Computed values

PBE predicts that Au1 In2 in Fm3̄m has a volume of 25.0 Å³/atom. When it is measured, the volume is 22.91 Å³/atom (diffraction).
rev-vdW-DF2 predicts that a sheet of Cl4 Cu1 Fe1 in C2/m (1 monolayer) has a cleavage energy of 0.22 J/m2.